Simulation summary

HfZrTiPd4As4 (space group Pm) by r²SCAN => states at the Fermi level per eV per atom of its element (Hf 5d) 0.16, states at the Fermi level per eV per atom of its element (Zr 4d) 0.25, states at the Fermi level per eV per atom of its element (Ti 3d) 0.44, states at the Fermi level per eV per atom of its element (Pd 4d) 0.080, states at the Fermi level per eV per atom of its element (As 4s) 0.005, states at the Fermi level per eV per atom of its element (As 4p) 0.077
Tl2Cd2TeO6 (space group C2/m) by r²SCAN => elastic constant (C44) 13.5 GPa, elastic constant (C55) 14.3 GPa, elastic constant (C66) 30.2 GPa, elastic constant (C15) -6.0 GPa, elastic constant (C25) -2.3 GPa, elastic constant (C35) -6.7 GPa
NbWMo2 (space group F-43m) by r²SCAN => mean Bader basin volume (Nb) 14.0 Å³, mean Bader basin volume (W) 18.4 Å³, mean Bader basin volume (Mo) 16.2 Å³
NiAs-type titanium arsenide, under +1.5% shear between [11-20] and [1-100] by WC => calculated band gap 0.00 eV
manganese tetraboride (space group Pnnm), T/K = 600 by r²SCAN (remark: metallic, and in good metals electrons carry most of the heat; by PBEsol, their part is 20 W/(m K) at 300 K; the lattice part leaves out scattering by electrons, so may be too high) => lattice thermal conductivity 27 W/(m K), isotopically pure lattice thermal conductivity 28 W/(m K), lattice thermal conductivity in 100 nm grains 18 W/(m K), lattice thermal diffusivity 5.5 mm²/s, isochoric heat capacity 4.85 MJ/(m³ K), heat capacity weighted anharmonic linewidth percent of frequency 0.93
a-SiON (40.8 at.% Si, 14.2 at.% O and 45 at.% N) by r2SCAN+rVV10 (remark: a learned potential made the glass) => Cahill-Pohl minimum thermal conductivity at 300 K 1.5 W/(m K), Cahill-Pohl minimum thermal conductivity at high temperature 2.3 W/(m K), longitudinal speed of sound 9.48 km/s, transverse speed of sound 5.47 km/s
Cu3NbTe3S (space group R3m) by r²SCAN => density 5.79 g/cm³, energy above competing phases 9 meV/atom, cohesive energy 3.93 eV/atom
Sr2Ru2GeSi (space group P4mm) by r²SCAN => shear modulus 29.9 GPa, Young's modulus 70.0 GPa, Poisson ratio 0.17, density 5.66 g/cm³, hydrostatic bulk modulus 15.8 GPa, universal anisotropy index 7.9
Sr3LaCo2O8 (space group Cm) by r2SCAN+U => mean electron mass 4.30 m_e
Na2PdO2 (space group Immm), interstitial Pd by r2SCAN with HSE06 band edges (remark: further charges may be stable) => unpaired electrons (charge +1) 1, unpaired electrons (charge 0) 0.00
SrV2O5 (space group Pmmn) by r2SCAN+U => rms displacement along one axis at 298 K (Sr) 0.088 Å, rms displacement along one axis at 298 K (V) 0.072 Å, rms displacement along one axis at 298 K (O) 0.094 Å
Mg14InBi (space group P-6m2) by r²SCAN => interband ε2 (0.5 eV) 168, interband ε2 (0.75 eV) 109, interband ε2 (1 eV) 70, interband ε2 (1.25 eV) 52, interband ε2 (1.5 eV) 39, interband ε2 (2 eV) 16
Sr2Ag3Sn6 (space group P-62m) by r²SCAN => volume 27.3 Å³/atom
V2O3 (space group R-3) by HSE03 => largest spin moment on one atom 1.729 μB; vs experiment: V2O3 (C2/c): ordered moment = 1.2 μB (for V, at a low temperature, by neutron diffraction, on a powder and single crystals)
In3GaP3Bi (space group Pmm2) by PBEsol => energy of formation -0.11 eV/atom
CeTiGe2 (space group P21/m) by r²SCAN => volume 21.1 Å³/atom
LuVBi2 (space group P21/m) by r2SCAN+rVV10 => volume 26.9 Å³/atom
Sr3CuZn3 (space group C2/m) by r²SCAN => mean Bader basin volume (Sr) 23.2 Å³, mean Bader basin volume (Cu) 24.1 Å³, mean Bader basin volume (Zn) 32.7 Å³
Nb3TeI7 (space group P3m1), Te-site vacancy by r2SCAN+rVV10 with HSE06 band edges => emission width at 300 K (electron capture at charge +1) 0.25 eV
SrOsO3 (space group C2/m) by r²SCAN => mean electron mass 3.10 m_e
Ho2Pt (space group Pnma) by r²SCAN => reflectance (450 nm) 45 %, reflectance (550 nm) 53 %, reflectance (633 nm) 51 %, reflectance (650 nm) 50 %
cubic LaCd (100) on top of tetragonal K2PtCl4 (111) by r2SCAN+rVV10 with HSE06 band edges (remark: this method failed a lab check: a barrier's change between two metals on one substrate) => electron barrier 0.70 eV, hole barrier 2.37 eV
BaCo(PO4)2 (space group C2/m), neutral Co-site vacancy, μ_Co at the Co-rich limit by r2SCAN+U => change of net moment 3 μB
Rh2Ga3 (space group P-3m1) by r²SCAN => mean interband ε2 from 800 to 2500 nm 21
Th2BeC2 (space group I4/mmm) by r²SCAN => unscreened plasma energy of free electrons 5.24 eV, least unscreened plasma energy over polarisations 4.65 eV, lowest plasmon 15.09 eV, plasmonic quality −ε1/ε2 at 633 nm 0.16, sunlight absorbed by an opaque piece 50 %, daylight through a 10 nm film 46 %
Ta3Co5 (space group Cmmm), -1.2% uniaxial strain along [010] by r²SCAN => density of states within about 0.2 eV of the Fermi level 0.860 states/eV per atom, energy relative to the unstrained cell 1.426 meV/atom, uniaxial stress, positive in tension -2.703 GPa
NaAgZrTe3 (space group P21/m) by r2SCAN+rVV10 => electrons per atom (filled shells, Ag 4d) 9.8, band centre from the valence band top (filled shells, Ag 4d) -4.79 eV, electrons per atom (filled shells, Zr 4d) 2.8, band centre from the valence band top (filled shells, Zr 4d) -2.80 eV, electrons per atom (filled shells, Te 5s) 1.8, band centre from the valence band top (filled shells, Te 5s) -11.16 eV
Ir3PtGe4 (space group P4/mmm) by PET-OMAD-S (machine-learned potential) (remark: without LO-TO splitting) => top optical phonon 238 cm-1
β-tellurium monoiodide by r2SCAN+rVV10 (remark: without LO-TO splitting) => top optical phonon 168 cm-1
Ba3SrIn2Ta2O12 (space group Pn-3m) by HSE06 => calculated band gap 5.93 eV
Sc5Pt4Al (space group P4/mmm) by r²SCAN => unscreened plasma energy of free electrons 5.61 eV, least unscreened plasma energy over polarisations 4.40 eV, lowest plasmon 12.41 eV, plasmonic quality −ε1/ε2 at 633 nm 0.57, sunlight absorbed by an opaque piece 39 %, daylight through a 10 nm film 45 %
YGaI4 (space group C2/m) by HSE06 => calculated band gap 1.82 eV